Simulation summary

| crystal | space group | case | measured | method | remark | E<sub>f</sub> [eV/atom] |
|---|---|---|---|---|---|---|
| Mn<sub>2</sub>Ge<sub>2</sub>STe<sub>3</sub> | No. 160 | - | - | MACE-MPA-0 (machine-learned potential) | not the ground state | -0.15 |
| IrZnIn | No. 62 | - | - | r2SCAN meta-GGA | - | -0.22 |
| BaHfH<sub>6</sub> | No. 13 | - | - | r2SCAN meta-GGA | - | -0.48 |
| Na2SrPbBr6 | R3 | - | - | HSE06 hybrid DFT | - | -1.72 |
| TlScO<sub>3</sub> | No. 161 | - | - | r2SCAN meta-GGA | - | -2.27 |
| NbAs<sub>2</sub> (niobium diarsenide) | No. 12 | C2 starting geometry | - | DFT-LDA | doubtful: it includes the strain energy of another functional's geometry | -0.58 |
| Rb<sub>3</sub>Pu(PO<sub>4</sub>)<sub>2</sub> | No. 12 | - | - | r2SCAN meta-GGA | - | -2.69 |
| In<sub>4</sub>NP<sub>2</sub>Bi | No. 156 | - | - | DFT-LDA | - | 0.07 |
| SnZnSeTe | No. 9 | - | - | PET-OMAD-S (machine-learned potential) | - | -0.35 |
| FePt<sub>5</sub> | No. 65 | - | - | r2SCAN+rVV10 | - | -0.22 |
| NdPO<sub>4</sub> (neodymium phosphate) | No. 14 | - | formation enthalpy -1965 kJ/mol, or -3.394 eV/atom (monazite, powder, 298.15 K, high temperature drop solution calorimetry) | PBE0 | - | -3.15 |
| CsKInBi | No. 160 | - | - | RPA@r2SCAN | doubtful: it includes the strain energy of another functional's geometry | -0.24 |
| NiCu<sub>7</sub> | No. 225 | - | - | r2SCAN meta-GGA | - | 0.01 |
| RbTlTcBr<sub>6</sub> | No. 15 | - | - | r2SCAN+rVV10 | - | -0.96 |
| Cs<sub>2</sub>NaLi<sub>3</sub>As<sub>2</sub> | No. 6 | - | - | r2SCAN+rVV10 | - | -0.64 |
| BaSnO<sub>3</sub> (barium stannate) | No. 167 | - | - | DFT (PBEsol) | - | -2.30 |
| MgPtIn<sub>4</sub> | No. 63 | - | - | r2SCAN meta-GGA | - | -0.34 |
| CoPt2Cu | P4/mmm | - | - | r2SCAN meta-GGA | - | -0.17 |
| Sc<sub>3</sub>Rh<sub>4</sub>Cu | No. 123 | - | - | r2SCAN meta-GGA | - | -0.81 |
| MnTiNbAu | No. 99 | - | - | rSCAN | doubtful: it includes the strain energy of another functional's geometry | -0.25 |
| Rb<sub>2</sub>Y<sub>2</sub>NpO<sub>6</sub> | No. 12 | - | - | r2SCAN meta-GGA | - | -3.13 |
| MgPb4Se5 | C2/m | - | - | OFR2 | doubtful: it includes the strain energy of another functional's geometry | -0.75 |
| BaCaMg<sub>2</sub>Rh | No. 123 | - | - | r2SCAN meta-GGA | - | -0.24 |
| Sr<sub>2</sub>AlSbTe<sub>5</sub> | No. 36 | - | - | r2SCAN+rVV10 | - | -1.08 |